First-principles data

formula; space group; theory; remark; local spin moment on Fe [μB]; measured
orthoferrite SmFeO3; Pnma; r2SCAN+D3; 4f moments left out; 3.79; ordered moment = 3.692 μB (single crystal, for Fe, single-crystal neutron diffraction at 300 K)
iron phosphorus trisulfide; C2/m; optB88-vdW; -; 0.00; ordered moment = 4.52 μB (monoclinic layered, single crystal, for Fe, 2 K, single-crystal neutron diffraction)
BaF4Fe; Cmc2_1; PBE0; -; 3.42; ordered moment = 4.1 μB (for Fe, 4.2 K)